Calculated properties

CuScS2 in #156
functional: DFT-r2SCAN
formation energy from the elements: -1.50 eV/atom

LuZrSn in #62
functional: DFT-r2SCAN
formation energy from the elements: -0.54 eV/atom

V2O5 in #12
functional: r2SCAN+rVV10
pressure derivative of the average refractive index (dn/dP): 34.66 10⁻³ per GPa
largest stress-optical coefficient: 27.16 per TPa
largest longitudinal-mode acousto-optic figure of merit: 88.1 10⁻¹⁵ s³/kg
maximum Brillouin figure of merit n⁷p²/(ρv): 1465.1 10⁻⁹ m² s/kg

MnNi2Cl6 in C2/m, sheet, 1 layer
functional: rev-vdW-DF2
energy of cleavage: 0.23 J m-2

NaCrF4 in C2
functional: r2SCAN+U
crystal density: 3.40 g/cc

SnSSe in #164, nanosheet, 3 monolayers
functional: PBE+D3(BJ)
energy of cleavage: 0.35 J m-2

3C-Ag, (001)-plane biaxial strain: -0.75%
functional: CHGNet 0.3.0 (machine-learned potential)
volume per atom: 17.9 A^3/atom
expt.: unstrained Ag (Fm-3m): volume 16.87 Å³/atom (diffraction)

InMo3Te3 in P63/m
functional: r2SCAN+rVV10
crystal density: 7.35 g/cc
energy relative to competing phases: -9 meV/atom
E_coh: 4.30 eV/atom

KSr2ScSe4 in #12
functional: DFT-r2SCAN
volume per atom: 28.1 A^3/atom

Tl2PbTeBr2 in P3m1
functional: DFT-HSE06
computed bandgap: 1.55 eV

NaCa3OsO6 in #167
functional: DFT-r2SCAN
crystal density: 5.17 g/cc
energy relative to competing phases: -23 meV/atom
E_coh: 5.42 eV/atom

CsVMoCl6 in #156
functional: DFT-PBE
volume per atom: 32.4 A^3/atom